Calculated properties

## calcium scandium telluride Ca₄ScTe₅ [I4/mmm]
r²SCAN+rVV10 results
interband ε2 (0.5 eV): 1.1
interband ε2 (0.75 eV): 11
interband ε2 (1 eV): 3.1
interband ε2 (1.25 eV): 1.3
interband ε2 (1.5 eV): 0.18
interband ε2 (2 eV): 0.55

## alpha-quartz GeO₂ [P3₁21], F_O-P_Ge
HSE06 results
remark: F_O–P_Ge(0) has rearranged away from the named sites
binding energy (positive if they attract) (between neutral defects): 2.19 eV

## manganese chromium vanadium sulfide MnCrVS₄ [Cm], 600 K
r2SCAN results
lattice thermal conductivity (a): 1.8 W/(m K)
lattice thermal conductivity (b): 2.0 W/(m K)
lattice thermal conductivity (c): 1.6 W/(m K)

## barium copper arsenide BaCu₄As₂ [R3̄m]
r2SCAN results
absorption of a small sphere in water (400 to 700 nm): 15 μm²/μm³
absorption of a small sphere in water (700 to 1350 nm): 4.4 μm²/μm³

## Gd2Ni12As7 [P-6]
r2SCAN results
plasma frequency: 1.99 eV
rms Fermi velocity: 2.03 ×10⁵ m/s
resistivity times mean free path: 27.8 ×10⁻¹⁶ Ω m²
lowest plasma frequency: 1.36 eV
highest plasma frequency: 2.87 eV
resistivity times mean free path along best axis: 14.6 ×10⁻¹⁶ Ω m²

## ReRb₂ClF₅ [I4mm]
r2SCAN results
volume: 20.0 Å³/atom

## Sc-Ir-In compound Sc₂IrIn [P4/mmm]
r2SCAN results
volume: 19.6 Å³/atom

## NiAsO₄ [I4₁md], 600 K
r²SCAN+U results
median free path (heat carriers): 12 nm
median speed (heat carriers): 4.0 km/s
median lifetime (heat carriers): 2.4 ps

## Ba₆TeS₄ [Cmcm], 300 K
r²SCAN+rVV10 results
median speed (heat carriers along the best direction): 1.2 km/s
median lifetime (heat carriers along the best direction): 16 ps

## La-Cu-Sn compound La₂Cu₂Sn₃ [Cmcm]
r2SCAN results
reflectance (450 nm): 50 %
reflectance (550 nm): 50 %
reflectance (633 nm): 54 %
reflectance (650 nm): 55 %

## Zr4MnN2 [Cmcm]
r2SCAN results
field gradient Vzz (Mn): 2.27 ×10²¹ V/m²
field gradient's asymmetry (Mn): 0.20
quadrupole coupling size (Mn): 18.1 MHz
highest NQR line (Mn): 5.40 MHz
field gradient Vzz (N): 0.54 ×10²¹ V/m²
field gradient's asymmetry (N): 0.78

## Mn-Fe-Al compound MnFe₃Al [P2₁/c]
r²SCAN+DMFT at 600 K with a fixed double counting, paramagnetic results
paramagnet's gap by DMFT: 0.0 eV
largest instantaneous local moment along one axis by DMFT: 3.00 μB
paramagnet's largest lasting local moment along one axis by DMFT: 2.50 μB

## BaCo3O6 [C2/m], at 300 K
r²SCAN+U results
lattice thermal conductivity (a): 38 W/(m K)
lattice thermal conductivity (b): 34 W/(m K)
lattice thermal conductivity (c): 7.8 W/(m K)

## SnS2 on SnSb2Te4
HSE06 with r²SCAN's spin-orbit shift results
remark: unreliable, as it has next to no gap
computed lower sheet's gap: 0.585 eV
computed upper sheet's gap: 2.46 eV

## R-Nb₂O₅ [C2/m], start: r²SCAN
G₀W₀@r²SCAN results
least direct gap by G0W0 from r2SCAN: 4.73 eV
excess of the least direct gap over the band gap by G0W0 from r2SCAN: 0.64 eV
experiment: Nb2O5 (orthorhombic T-phase, Pbam): band gap 3.42 eV (powder, UV-vis spectroscopy)

## Rb₂SiF₆ [Fm3̄m]
r2SCAN results
shear modulus: 9.4 GPa
Young's modulus: 24.7 GPa
Poisson ratio: 0.31
density: 3.50 g/cm³
hydrostatic bulk modulus: 22.1 GPa
universal anisotropy index: 0.04
experiment: density 3.332 g/cm³ (293 K)

## Cs2RbSb2Cl9 [P-3m1]
r²SCAN+SOC results
valence spin splitting: 0.00 meV
valence spin splitting coefficient α: 0.00 eV Å
conduction spin splitting: 0.00 meV
conduction spin splitting coefficient α: 0.00 eV Å

## tantalum hafnium carbide TaHf₃C₄ [Pm3̄m]
r²SCAN+SOC results
volume: 12.1 Å³/atom

## magnesium oxide MgO, Cᵢ migration, q = 0, unpaired electrons: 2
HSE06 results
migration barrier (in all three dimensions): 3.12 eV

## bismuth oxide Bi₂O₃ [P4̄2₁c]
r2SCAN results
electron Frohlich coupling: 1.56
electron polaron binding: 72 meV
electron polaron mass: 0.47 m_e
hole Frohlich coupling: 5.64
mean longitudinal polar phonon: 45 meV

## strontium oxide SrO [P6₃/mmc]
r2SCAN results
lowest optical phonon at the zone centre (negative if imaginary): 125.9 cm⁻¹
lattice thermal conductivity across the c axis at 300 K: 17.97 W/(m K)
experiment: SrO (Fm-3m): thermal conductivity 12 W/(m K) (300 K)

## La-Y-Mg compound La₄YMg₅ [P4/mmm]
r2SCAN results
field gradient Vzz (Y): 2.08 ×10²¹ V/m²
field gradient's asymmetry (Y): 0.00

## sodium lanthanum gold antimonide NaLaAuSb [F4̄3m]
SCAN results
computed smallest direct gap: 0.629 eV

## La₂BaTeO₇ [P2₁/c]
r2SCAN results
field gradient Vzz (Ba): -9.35 ×10²¹ V/m²
field gradient's asymmetry (Ba): 0.67
quadrupole coupling size (Ba): 53.3 MHz
highest NQR line (Ba): 28.6 MHz
field gradient Vzz (Te): -3.42 ×10²¹ V/m²
field gradient's asymmetry (Te): 0.21

## calcium ruthenium oxide Ca₄Ru₂O₉ [P2₁/c], (100) surface plane, terminated by half a plane of Ca over O and Ca
r2SCAN results
computed gap at face: 0.99 eV

## Al₅P₄Sb [R3m], uniaxial strain ε = -0.75% along [0001]
PBEsol results
density of states within about 0.2 eV of the Fermi level: 0.056 states/eV per atom
energy relative to the unstrained cell: 0.526 meV/atom
uniaxial stress, positive in tension: -0.979 GPa

## Sc-Fe-Pd compound ScFePd₆ [P4/mmm]
r2SCAN results
permittivity at 633 nm (ε1): 5.8
permittivity at 633 nm (ε2): 21

## lithium terbium selenide LiTbSe₂ [R3̄m], (101̄7) surface plane, terminated by half a plane of Li over Se, from the bulk band edges
r2SCAN results
remark: 4f levels left out
surface electron affinity: 3.31 eV

## SnBa₂Te₂S₂ [P2₁/m]
r²SCAN+rVV10 results
field gradient Vzz (Sn): 2.65 ×10²¹ V/m²
field gradient's asymmetry (Sn): 0.75
field gradient Vzz (S): 11.5 ×10²¹ V/m²
field gradient's asymmetry (S): 0.10
quadrupole coupling size (S): 19.4 MHz
highest NQR line (S): 9.69 MHz

## SiSeF₈ [P3̄]
r²SCAN+rVV10 results
volume: 13.7 Å³/atom

## MgCa₂Li₄Si₂N₆ [C2/m], Mg_Li defect
r²SCAN with HSE06 band edges results
remark: further charges may be stable
unpaired electrons (charge +1): 0.00
unpaired electrons (charge 0): 1

## Ta-Nb-Pd compound Ta₄Nb₅Pd [P4/mmm]
r2SCAN results
reflectance (450 nm): 49 %
reflectance (550 nm): 61 %
reflectance (633 nm): 66 %
reflectance (650 nm): 66 %